Measured properties

composition	unit cell volume (experimental)
ErZnAsO (P4/nmm, 8 atoms per cell, single crystal, single-crystal X-ray diffraction)	136 Å³, or 16.99 Å³ per atom
HPb3ClO3 (Pmc21, 32 atoms per cell, diffraction)	611.2 Å³, or 19.10 Å³ per atom
Tl4V5CdClO15 (P4, Z = 1, diffraction)	452.5 Å³, or 17.40 Å³ per atom
SrCuSi4O10 (P4/ncc, 64 atoms per cell, 298 K, diffraction)	847.4 Å³, or 13.24 Å³ per atom
TlCl (CsCl type, Pm-3m, 2 atoms per cell)	57.51 Å³, or 28.76 Å³ per atom
Fe3Si (Fm-3m, Z = 4)	180.6 Å³, or 11.29 Å³ per atom
MgV2O6 (C2/m, 18 atoms per cell, diffraction)	203.1 Å³, or 11.28 Å³ per atom
Fe2P (P-62m, Z = 3, 85 K, diffraction)	102.8 Å³, or 11.42 Å³ per atom